Simulation summary

| Compound | Space group | System | Functional | Remark | Result | lab value |
|---|---|---|---|---|---|---|
| ZrSiN2O | Cm | - | MACE-MPA-0 (machine-learned potential) | - | Debye characteristic temperature from elastic data 501.7 K | - |
| silicon containing 10^19.85 gallium atoms per cm³ and grown at 1200 °C | - | - | HSE (25% exact exchange in Si, 33% in Ge) defect energies with mass action | in holes, at the solubility limit | base-10 logarithm of the doping limit per cm³ 20.06 | - |
| TmCuGaO4 | R3m, #160 | - | r2SCAN | - | ρ 7.32 g/cc; signed distance to the hull of all other phases (positive above) 93 meV/atom; density of states at the Fermi energy 0.05 per eV per atom | - |
| YIn2 | Cmmm, #65 | - | r2SCAN | - | V/N 25 Å^3/atom | - |
| CdSiMoO6 | P312, #149 | - | BLYP | - | lowest optical phonon frequency at Γ (imaginary shown as negative) -49.84 1/cm | - |
| BaSiB2O6 | P1, #1 | - | G0W0@r2SCAN | - | computed Eg,dir − Eg (G0W0, no excitonic effects) 0.10 eV | - |
| Nb2Mo3Si2N8 | P-6m2, #187 | (0001) slab | r2SCAN | - | work function φ 5.9 eV | - |
| rutile GeO2 | - | - | PBEsol | - | polycrystalline shear modulus in the Voigt-Reuss-Hill approximation 133.4 GPa; VRH-averaged elastic modulus E 335.4 GPa; c11 296.0 GPa; c12 172.1 GPa; c13 166.8 GPa | shear modulus = 150.8 GPa (rutile structure, 298 K, isotropic average), Young's modulus = 378 GPa (tetragonal), C11 = 337.2 GPa (single crystal, ultrasonics), C12 = 188.2 GPa (rutile structure, 298 K), C13 = 187.4 GPa (rutile structure, 298 K) |